Simulation summary

Ruddlesden-Popper Ba<sub>2</sub>SnO<sub>4</sub> by r2SCAN+rVV10 => atomic volume 16.2 Å3/atom; vs lab value: volume 16.17 Å³/atom (diffraction)
In<sub>4</sub>S<sub>5</sub> in No. 6, element: In by PBEsol, harmonic => lowest ω<sub>opt</sub>(Γ) (PBEsol, negative if imaginary) 44 cm-1, GGA-PBEsol frequency of the top Gamma-point phonon excluding the LO shift 351 cm-1, PBEsol-calculated frequency of the lowest-lying cell-doubling phonon (negative for an unstable mode) -6 cm-1, ω<sub>max</sub> (PBEsol phonons) 364 cm-1
Ti<sub>2</sub>TaRu<sub>3</sub> in No. 164 by GGA-PBEsol => atomic volume 14.6 Å3/atom
Mg3B2N4 in I213 by r²SCAN => magnetization M 0.00 Bohr magnetons per atom